DFT results

At the r2SCAN level, titanium monosulfide in P-6m2 (at 8 gigapascals) shows a cell parameter a of 3.205 Å, a lattice parameter c of 3.181 Å, a ρ_calc of 4.689 g/cm³, a mean distance to the closest neighbouring atom of 2.440 Å, a shortest S–X distance (X in the first shell) of 2.440 Å and a longest S–neighbour distance in the first coordination sphere of 2.440 Å. Experimentally, TiS (P-6m2) at ambient pressure has a = 3.287, c = 3.21 Å (powder). Experimentally, TiS (P63/mmc) at ambient pressure has a density of 4.46 g/cm³.
According to HSE06 with spin–orbit coupling, p-type conduction in γ-tellurium dioxide in P212121 has a maximum S²σ/τ at 300 K of 11 ×10¹⁰ W/(m K² s), a maximum S²σ/τ at 600 K of 24 ×10¹⁰ W/(m K² s) and a maximum S²σ/τ at 900 K of 33 ×10¹⁰ W/(m K² s).
At the r2SCAN level, Ga5Al2 in C2/c shows a density of states at the Fermi energy of 0.35 per eV per atom.
At the r2SCAN level, VNiSb2 in Pnma shows a net magnetic moment μ of 0.0 Bohr magnetons per atom.
According to r2SCAN, V_Hf× (10-fold site) in Hf3P in Cmcm (supercell of 24 atoms) has a DOS within ~0.4 eV of EF of 0.674 states/eV per atom.
According to MACE-MPA-0 (machine-learned potential), ZrPdAg in P4/nmm has an E_form of -0.4 eV atom⁻¹.
At the r2SCAN+rVV10 level, the (01-12) surface of HgGa2 in P-3m1 shows a γ_surf of 0.6 J/m^2.
According to r2SCAN+U, In2Nb6VCl18 in R-3 has an effective density of states in the valence band at 300 K of 1.5e+19 per cm³, a splitting between the top valence band and the next same-spin band of 0.47 eV and an E_VBM − E_VBM(opposite spin) of 0.00 eV.
According to r2SCAN, the 193Ir Mössbauer resonance in Ho4IrIn in F-43m has a chemical isomer shift of Ir relative to iridium metal of 2.64 mm/s.
According to r2SCAN, a pair of Cr_Ge and Ge_Cr antisite defects in Cr3GeN in P-421m (charge: 0) has a close anti-site pair energy of 2.98 eV.
At the r2SCAN level, Ca3Au3Sn2 in Cmcm shows a tin electric field gradient (Vzz) of 10.8 ×10²¹ V/m² and an EFG asymmetry (Sn) of 0.17.
At the r2SCAN+rVV10 level, La (001) on top of C (001) (diamond type) shows a metal–substrate distance of 1.80 Å.
At the r2SCAN+U level, Ni2F5 in C2/m shows an interband absorption onset energy of 0.61 eV, an absorptance averaged over the solar spectrum in the opaque limit of 76 %, a T_vis of a 10 nm film of 84 %, a spectral extent of optical hyperbolicity of 0.25 eV and an average imaginary part of the interband relative permittivity (800–2500 nm) of 5.6.
At the r2SCAN+rVV10 level, Ba5P9 in Fdd2 shows a shear modulus of elasticity of 20.5 GPa, a Young's modulus of 53.1 GPa, a Poisson ratio (ν) of 0.30, a ρ_calc of 4.20 g/cm³, a K of 43.2 GPa and a Ranganathan–Ostoja-Starzewski anisotropy index of 0.14.
According to HSE06 with spin–orbit coupling, conduction-band electrons in GeSb2Se4 in R-3m has a max. power factor/τ (Seebeck magnitude ≥ 100 μV/K, T = 300 K) of 1.9 ×10¹⁰ W/(m K² s).
At the r2SCAN level, Sc4Ir3Pt in P4/mmm shows a perceptual lightness L* of 77, a CIELAB a* of 4, a b* value of 24 and a C*ab of 25.
According to r2SCAN+rVV10, Na2Cr2VTe6 in C2/m has a density of states at the Fermi energy of 0.27 per eV per atom.
According to LDA, SrAl2C2 in P-3m1 has a wavenumber of the lowest-lying optical phonon at the Brillouin zone centre (negative if imaginary) of 146.1 1/cm.
At the HSE06 level, Cd2SiGeO6 in R3 shows an E_form of -1.8 eV atom⁻¹.
According to HSE06 with spin–orbit coupling, conduction-band electrons in YAgSeS in P21 has a maximum S²σ/τ at 300 K of 10 ×10¹⁰ W/(m K² s), a maximum S²σ/τ at 600 K of 37 ×10¹⁰ W/(m K² s) and a maximum S²σ/τ at 900 K of 68 ×10¹⁰ W/(m K² s).
At the r2SCAN+U level, Ca2ErUO6 in R3 shows an effective mass of electrons of 6.50 m0.
At the r2SCAN+U level, BaAg2CuF6 in P21/c shows a shortest Cu–F distance of 1.90 Å, a shortest Ag–F distance of 2.35 Å and a shortest Ba–F distance of 2.56 Å.
According to r2SCAN, Mg2ZnSe2S in Cmc21 (remark: signs depend on the cell's orientation) has an ionic contribution to the electro-optic coefficient r42 of 0.15 pm/V, an ionic contribution to the electro-optic coefficient r23 of 0.17 pm/V, an ionic contribution to the electro-optic coefficient r13 of 0.18 pm/V, an ionic contribution to the electro-optic coefficient r51 of 0.19 pm/V and an ionic contribution to the electro-optic coefficient r33 of -0.83 pm/V.
At the r2SCAN with spin–orbit coupling level, CsCdP3O9 in Pnma shows a r2SCAN-calculated gap including spin-orbit effects of 5.27 eV.